{"compound": "CdHg2Zn3Te6", "space_group": "Pmm2", "method": "PBEsol", "bulk elastic modulus [GPa]": 46}
{"compound": "Co3Nb(PO4)4", "space_group": "Pm", "method": "r²SCAN+U", "bulk elastic modulus [GPa]": 52}
{"compound": "Hf5In3", "space_group": "Cmmm", "method": "PBEsol", "bulk elastic modulus [GPa]": 108}
{"compound": "barium nickel pyrophosphate", "space_group": "P-1", "method": "r²SCAN+U", "bulk elastic modulus [GPa]": 63}
{"compound": "BeS3TeZn3", "space_group": "Amm2", "method": "PBEsol", "bulk elastic modulus [GPa]": 72}
{"compound": "Ru5Ga4Ge", "space_group": "P4/mmm", "method": "r2SCAN", "bulk elastic modulus [GPa]": 227}
{"compound": "Al2CTa3", "space_group": "P4_132", "method": "r2SCAN", "bulk elastic modulus [GPa]": 219}
{"compound": "Co4Ga6ScTi", "space_group": "Amm2", "method": "PBEsol", "bulk elastic modulus [GPa]": 136}
{"compound": "HfN3V2", "space_group": "P2_1/m", "system": "using the HfTi2N3 cell parameters", "method": "MACE-MPA-0 (machine-learned potential)", "bulk elastic modulus [GPa]": 151}
{"compound": "Ag4CaMg8", "space_group": "I4/mmm", "method": "r2SCAN", "bulk elastic modulus [GPa]": 53}
{"compound": "gold(III) phosphate", "space_group": "I-4", "method": "PBEsol", "bulk elastic modulus [GPa]": 60}
{"compound": "AgMnO8P2", "space_group": "P2_1/c", "method": "r²SCAN+U", "bulk elastic modulus [GPa]": 83}
{"compound": "CrNiPt3", "space_group": "Cmcm", "method": "r2SCAN", "bulk elastic modulus [GPa]": 225}
{"compound": "CuGa5Sc6", "space_group": "Cmmm", "method": "r2SCAN", "bulk elastic modulus [GPa]": 86}
{"compound": "BrClSn", "space_group": "Pnma", "method": "r²SCAN+rVV10", "bulk elastic modulus [GPa]": 18}
{"compound": "Re4Si6W3Zr5", "space_group": "Amm2", "method": "r2SCAN", "bulk elastic modulus [GPa]": 226}
{"compound": "NiSi2Ti2", "space_group": "C2/m", "method": "r2SCAN", "bulk elastic modulus [GPa]": 171}
{"compound": "Ba3Bi2O9Sc", "space_group": "P-3m1", "method": "r2SCAN", "bulk elastic modulus [GPa]": 131}
{"compound": "GaTeY2", "space_group": "Cmcm", "method": "r²SCAN+rVV10", "bulk elastic modulus [GPa]": 69}
{"compound": "eta-Ni3Ti", "space_group": "P6_3/mmc", "method": "LDA", "bulk elastic modulus [GPa]": 237}
{"compound": "zinc orthotitanate", "space_group": "Fd-3m", "measured": "Zn2TiO4 (alloy, Fd-3m): bulk modulus 162 GPa (synchrotron XRD in a diamond-anvil cell)", "method": "r2SCAN", "bulk elastic modulus [GPa]": 185}
{"compound": "Ge2HfTaV2", "space_group": "P4mm", "method": "r2SCAN", "bulk elastic modulus [GPa]": 169}
{"compound": "AlMn2", "space_group": "I4/mmm", "method": "r2SCAN", "bulk elastic modulus [GPa]": 87}
{"compound": "Ca8Pd", "space_group": "Fm-3m", "method": "PBEsol", "bulk elastic modulus [GPa]": 20}